Computed values

| Formula | Symmetry | Functional | Result | experiment |
|---|---|---|---|---|
| WTiO<sub>5</sub> | C2/c, #15 | hybrid DFT (HSE06) | calculated minimum direct band gap 3.96 eV; calculated band-gap energy (incl. SOC) 3.96 eV; ρ<sub>calc</sub> 4.80 g cm⁻³; energy relative to the most stable decomposition products 98 meV per atom | - |
| K2CaSnBr6 | R3 | hybrid DFT (HSE06) | calculated minimum direct band gap 4.11 eV; calculated band-gap energy (incl. SOC) 3.96 eV; calculated min. direct gap (incl. SOC) 4.01 eV | - |
| AuLa<sub>3</sub>O<sub>4</sub> | P4/mmm, #123 | hybrid DFT (HSE06) | calculated minimum direct band gap 2.16 eV; calculated band-gap energy (incl. SOC) 1.52 eV | - |
| HgBeTe₂ | Cm | GW (G0W0 from r2SCAN) | calculated minimum direct band gap 1.72 eV; Z(VBM) 0.78; Z(CBM) 0.79; calculated band-gap energy (incl. SOC) 1.53 eV; calculated min. direct gap (incl. SOC) 1.53 eV | - |
| La<sub>2</sub>CaSe<sub>4</sub> | P2/m, #10 | hybrid DFT (HSE06) | calculated minimum direct band gap 2.02 eV; calculated band-gap energy (incl. SOC) 1.94 eV | - |
| N<sub>2</sub>H<sub>6</sub>AsF<sub>5</sub> | Ama2, #40 | hybrid DFT (HSE06) | calculated minimum direct band gap 6.87 eV; calculated band-gap energy (incl. SOC) 6.65 eV | - |
| Mg<sub>2</sub>Ge<sub>3</sub>O<sub>8</sub> | P4<sub>3</sub>32, #212 | hybrid DFT (HSE06) | calculated minimum direct band gap 5.36 eV | - |
| Mn<sub>2</sub>BrF<sub>3</sub> | P-3m1, #164 | hybrid DFT (HSE06) | calculated minimum direct band gap 4.38 eV | - |
| Sr3In2F12 | P4/mbm | DFT (r2SCAN) | calculated minimum direct band gap 5.74 eV | - |
| Ti<sub>3</sub>MnSe<sub>6</sub> | R-3, #148 | hybrid DFT (HSE06) | calculated minimum direct band gap 0.90 eV | - |
| SnBeCu<sub>2</sub>Se<sub>4</sub> | I-4, #82 | hybrid DFT (HSE06) | calculated minimum direct band gap 1.20 eV; calculated band-gap energy (incl. SOC) 1.11 eV | - |
| thallium bismuth disulfide | R-3m, #166 | r2SCAN+rVV10 | calculated minimum direct band gap 0.60 eV | band gap 0.4 eV |
| zinc polonide | F-43m, #216 | hybrid DFT (HSE06) | calculated minimum direct band gap 0.47 eV | - |
| CuCaRbCl<sub>4</sub> | P2<sub>1</sub>/m, #11 | hybrid DFT (HSE06) | calculated minimum direct band gap 4.54 eV; calculated band-gap energy (incl. SOC) 4.43 eV | - |
| Zr<sub>2</sub>CrIn<sub>2</sub>Se<sub>6</sub> | C2/m, #12 | hybrid DFT (HSE06) | calculated minimum direct band gap 0.70 eV | - |
| Al<sub>2</sub>Sc<sub>4</sub>O<sub>9</sub> | P2<sub>1</sub>/c, #14 | DFT (PBEsol) | calculated minimum direct band gap 4.40 eV | - |
| TiSn3O5 | P21/c | r2SCAN+rVV10 | calculated minimum direct band gap 0.93 eV | - |
| SiC | P63mc | GW (G0W0 from r2SCAN) | calculated minimum direct band gap 4.45 eV; Z(VBM) 0.80; Z(CBM) 0.83 | SiC (3C, F-43m): smallest direct gap 6.0 eV (298 K) |
| Pb3HgO3 | R-3 | r2SCAN+rVV10 | calculated minimum direct band gap 2.11 eV; calculated band-gap energy (incl. SOC) 1.95 eV | - |
| Ti<sub>7</sub>MgK<sub>3</sub>O<sub>16</sub> | P1, #1 | r2SCAN+U | calculated minimum direct band gap 0.83 eV | - |
| K2Cr2TiS6 | C2/m | hybrid DFT (HSE06) | calculated minimum direct band gap 1.87 eV | - |
| iron difluoride | C2/m, #12 | hybrid DFT (HSE06) | calculated minimum direct band gap 3.78 eV | - |
| Pu<sub>2</sub>ThNa<sub>3</sub>Se<sub>6</sub> | C2/m, #12 | hybrid DFT (HSE06) | calculated minimum direct band gap 0.37 eV | - |
| boron monosulfide | P-3m1, #164 | hybrid DFT (HSE06) | calculated minimum direct band gap 4.32 eV; calculated band-gap energy (incl. SOC) 3.03 eV | BS (rhombohedral layered r-BS, R-3m): band gap 3.1 eV (powder, 300 K, UV-visible absorption spectroscopy) |
| C<sub>4</sub>H<sub>9</sub>CaCl<sub>2</sub>N<sub>3</sub>O<sub>11</sub> | P-1, #2 | hybrid DFT (HSE06) | calculated minimum direct band gap 4.95 eV; calculated band-gap energy (incl. SOC) 4.93 eV | - |
| Hg<sub>3</sub>Mg<sub>3</sub>Rb<sub>4</sub>Te<sub>8</sub> | I222, #23 | hybrid DFT (HSE06) | calculated minimum direct band gap 2.10 eV; calculated band-gap energy (incl. SOC) 1.87 eV | - |
| Ba<sub>8</sub>P<sub>5</sub>Br | I-4, #82 | hybrid DFT (HSE06) | calculated minimum direct band gap 1.76 eV | - |
| CaMnO3 | Imma | hybrid DFT (HSE06) | calculated minimum direct band gap 2.39 eV | CaMnO3 (Pnma): band gap 1.55 eV (onset of optical conductivity) |
| magnesium indium selenide | P-42m, #111 | r2SCAN+rVV10 | calculated minimum direct band gap 1.59 eV | - |
| Cu<sub>3</sub>Ba<sub>2</sub>NaS<sub>5</sub> | C2/m, #12 | DFT (PBEsol) | calculated minimum direct band gap 0.78 eV | - |
| pyrochlore Tc<sub>2</sub>Bi<sub>2</sub>O<sub>7</sub> | - | hybrid DFT (HSE06) | calculated minimum direct band gap 2.27 eV | - |
| Zn<sub>2</sub>MgTe<sub>3</sub> | Cc, #9 | hybrid DFT (HSE06) | calculated minimum direct band gap 2.48 eV; calculated band-gap energy (incl. SOC) 2.18 eV; ρ<sub>calc</sub> 4.87 g cm⁻³; energy relative to the most stable decomposition products 11 meV per atom | - |